{"formula": "trigonal BaFe2(PO4)2", "sg": "P3_121", "measured": "BaFe2(PO4)2 (R-3): ordered moment 5 μB (for Fe, powder neutron diffraction)", "xc": "r2SCAN+U", "largest magnetic moment from the spin density integrated over an atomic sphere [Bohr magnetons]": 3.31, "mean spin-splitting energy over the uppermost 1 eV of the occupied bands [eV]": 0.004, "average spin splitting in the lowest 1 eV of unoccupied states [eV]": 0.009, "energy difference E_non-AM − EAM between the most stable non-altermagnetic and altermagnetic orders [meV per magnetic atom]": 0.0}
{"formula": "KCoTaSe3", "sg": "P21/m", "xc": "r2SCAN meta-GGA", "largest magnetic moment from the spin density integrated over an atomic sphere [Bohr magnetons]": 1.58}
{"formula": "Cs3Pa2Se5F2", "sg": "I4/mmm", "xc": "r2SCAN+rVV10", "largest magnetic moment from the spin density integrated over an atomic sphere [Bohr magnetons]": 0.44}
{"formula": "tetragonal SnGeMoO6", "sg": "P4_2nm", "xc": "r2SCAN meta-GGA", "largest magnetic moment from the spin density integrated over an atomic sphere [Bohr magnetons]": 1.06, "energy difference E_non-AM − EAM between the most stable non-altermagnetic and altermagnetic orders [meV per magnetic atom]": -6.0}
{"formula": "orthorhombic YFeGe3", "sg": "Cmmm", "xc": "r2SCAN meta-GGA", "largest magnetic moment from the spin density integrated over an atomic sphere [Bohr magnetons]": 1.66}
{"formula": "monoclinic YZrCo", "sg": "P2_1/m", "xc": "r2SCAN meta-GGA", "largest magnetic moment from the spin density integrated over an atomic sphere [Bohr magnetons]": 0.93}
{"formula": "Sr2NbWO6", "sg": "Fm-3m", "xc": "r2SCAN+U", "largest magnetic moment from the spin density integrated over an atomic sphere [Bohr magnetons]": 1.24}
{"formula": "orthorhombic ScFe2BC", "sg": "Cmcm", "xc": "r2SCAN meta-GGA", "largest magnetic moment from the spin density integrated over an atomic sphere [Bohr magnetons]": 1.77, "energy difference E_non-AM − EAM between the most stable non-altermagnetic and altermagnetic orders [meV per magnetic atom]": -105}
{"formula": "cubic MnSnF6", "sg": "Fm-3m", "xc": "r2SCAN+U", "largest magnetic moment from the spin density integrated over an atomic sphere [Bohr magnetons]": 4.27}
{"formula": "orthorhombic C12H16CoN2O8", "sg": "Imm2", "xc": "r2SCAN+rVV10", "largest magnetic moment from the spin density integrated over an atomic sphere [Bohr magnetons]": 2.62}
{"formula": "trigonal Ba3MnSn2O9", "sg": "P-3m1", "xc": "r2SCAN+U", "largest magnetic moment from the spin density integrated over an atomic sphere [Bohr magnetons]": 2.69}
{"formula": "orthorhombic CoReO4", "sg": "Cmmm", "xc": "r2SCAN+U", "largest magnetic moment from the spin density integrated over an atomic sphere [Bohr magnetons]": 2.54}
{"formula": "orthorhombic TlFeMo2O8", "sg": "Pnma", "xc": "r2SCAN+U", "largest magnetic moment from the spin density integrated over an atomic sphere [Bohr magnetons]": 4.03, "energy difference E_non-AM − EAM between the most stable non-altermagnetic and altermagnetic orders [meV per magnetic atom]": -0.9}
{"formula": "tetragonal NaMnBi", "sg": "P4/nmm", "measured": "ordered moment 4.58 μB (PbFCl type, for Mn, extrapolated to 0 K)", "xc": "r2SCAN+rVV10", "largest magnetic moment from the spin density integrated over an atomic sphere [Bohr magnetons]": 4.25}
{"formula": "tetragonal NaCr2CmO8", "sg": "I-4m2", "xc": "r2SCAN meta-GGA", "largest magnetic moment from the spin density integrated over an atomic sphere [Bohr magnetons]": 6.42}
{"formula": "tetragonal LiUN2", "sg": "I4_1/amd", "xc": "r2SCAN meta-GGA", "largest magnetic moment from the spin density integrated over an atomic sphere [Bohr magnetons]": 0.95}